First-principles data

GGA-PBEsol run on orthorhombic iron diselenide (FeSe2), at 2 GPa finished: wavenumber of the lowest-lying optical phonon at the Brillouin zone centre (negative if imaginary) = 150.8 cm^-1, mean linear thermal expansivity at 300 K = 7.873 ppm/°C, average Grüneisen parameter at 300 K = 1.483, Cp at 300 K = 67.86 J/(mol K), entropy (298.15 K) = 75.12 J/(mol K); vs experimental value: FeSe2 (Pnnm) at ambient pressure: heat capacity = 72.9 J/(mol K) (298 K), standard entropy = 86.79 J/(mol K) (298.15 K, quoted from a thermodynamic data assessment)
GGA-PBEsol run on In2SeS (R3m) finished: wavenumber of the lowest-lying optical phonon at the Brillouin zone centre (negative if imaginary) = 50.77 cm^-1, mean linear thermal expansivity at 300 K = 17.66 ppm/°C, average Grüneisen parameter at 300 K = 1.417, Cp at 300 K = 98.64 J/(mol K), entropy (298.15 K) = 175.00 J/(mol K)